Q: What does r²SCAN+rVV10 give for Tl₃Sr₂PaSe₆ [C2/m]?
A: The volume is 30.9 Å³ per atom.

Task: estimate the DFT (PBEsol) result for Ti₄Co₃Cu [Pmmm].
Answer: volume 13.0 Å³ per atom

Q: What does r2SCAN meta-GGA give for NaCr₃V₂Se₈ [C2/m]?
A: The volume is 21.1 Å³ per atom.

Q: What does r2SCAN meta-GGA give for CdPb₄Se₅ [I4/mmm]?
A: The volume is 28.4 Å³ per atom.

Q: What does r2SCAN meta-GGA give for AuInHfF6 [P-1]?
A: The volume is 14.1 Å³ per atom.

Q: What does r2SCAN meta-GGA give for TiMo₂Ga₉ [Fmmm]?
A: The volume is 15.0 Å³ per atom.

Task: estimate the PET-OMat-S (machine-learned potential) result for NaMoF₆ [Fm-3m].
Answer: volume 19.0 Å³ per atom
As measured, it has a volume of 17.19 Å³/atom (diffraction).

Task: estimate the HSE06+D3 result for Be₄BO₄N [R3m].
Answer: volume 6.4 Å³ per atom

Q: What does PET-MAD-S 1.6 (machine-learned potential) give for Co₂SbAsTe₂ [P2₁]?
A: The volume is 19.2 Å³ per atom.

Task: estimate the r2SCAN meta-GGA result for CsCO₃ [P2₁/c].
Answer: volume 17.9 Å³ per atom

Q: What does r2SCAN meta-GGA give for Cs₂SnSi₃As₆ [C2/c]?
A: The volume is 28.9 Å³ per atom.

Task: estimate the MACE-MPA-0 (machine-learned potential) result for TiNb₃Si₈ [Cm].
Answer: volume 14.8 Å³ per atom

Q: What does DFT (PBEsol) give for Tl₂PbBr₄ [C2/m] (-3.6% strain applied along the [100] axis)?
A: The volume is 34.2 Å³ per atom.

Task: estimate the r²SCAN+rVV10 result for Ba₂GeTe₂Se₂ [P2₁/m].
Answer: volume 33.8 Å³ per atom
In the lab, it shows a volume of 33.13 Å³/atom (diffraction).

Task: estimate the r2SCAN meta-GGA result for CuZnGe₂O₆ [C2/c].
Answer: volume 11.1 Å³ per atom

Q: What does r2SCAN meta-GGA give for K6Ta3Nb3O12(BO3)4 [P-62m]?
A: The volume is 13.1 Å³ per atom.

Q: What does r2SCAN meta-GGA give for Li₂BaSiO₄ [P6₃cm]?
A: The volume is 12.5 Å³ per atom.
As measured, it has a volume of 12.55 Å³/atom (298 K, diffraction).

Q: What does DFT (PBEsol) give for Pd₂Sb [Cmc2₁]?
A: The volume is 17.1 Å³ per atom.

Q: What does r2SCAN meta-GGA give for TbCoSn₂ [P-1]?
A: The volume is 22.1 Å³ per atom.

Q: What does vdW-DF3-opt1 give for NiCuAl [Cmcm] (+2.4% biaxial strain in the (010) plane)?
A: The volume is 11.9 Å³ per atom.

Task: estimate the DFT (PBEsol) result for ordered Ta₂.₅Nb₀.₅S₄ [Pm] (external pressure of 1.5 GPa).
Answer: volume 18.4 Å³ per atom

Task: estimate the B1WC result for FrPdH [Cmcm].
Answer: volume 26.2 Å³ per atom

Q: What does r²SCAN+D4 give for Ba2NF [R-3m]?
A: The volume is 22.7 Å³ per atom.

Task: estimate the r2SCAN meta-GGA result for YTiZn₂ [P4/mmm].
Answer: volume 18.8 Å³ per atom

Task: estimate the DFT-LDA result for MgLaZn2Cd [I-4m2].
Answer: volume 21.2 Å³ per atom

Q: What does r2SCAN meta-GGA give for Nb₁₄RuPt [Cmmm]?
A: The volume is 17.5 Å³ per atom.

Q: What does r²SCAN+rVV10 give for tetradymite (Bi₁₄Te₁₃S₈) [R-3]?
A: The volume is 31.8 Å³ per atom.

Q: What does MACE-MPA-0 (machine-learned potential) give for BiSnPS6 [R3]?
A: The volume is 23.0 Å³ per atom.

Task: estimate the r²SCAN+rVV10 result for BaSrCdSb₂ [Cmc2₁].
Answer: volume 35.0 Å³ per atom

Q: What does r2SCAN meta-GGA give for IrPt₂ [P-3m1]?
A: The volume is 14.9 Å³ per atom.

Q: What does optB88-vdW give for NbSiSe [P4/nmm]?
A: The volume is 19.1 Å³ per atom.

Q: What does r2SCAN meta-GGA give for Cu₂S [Imm2]?
A: The volume is 15.2 Å³ per atom.
Experiment gives Cu2S (P43212) a volume of 15.02 Å³/atom (diffraction).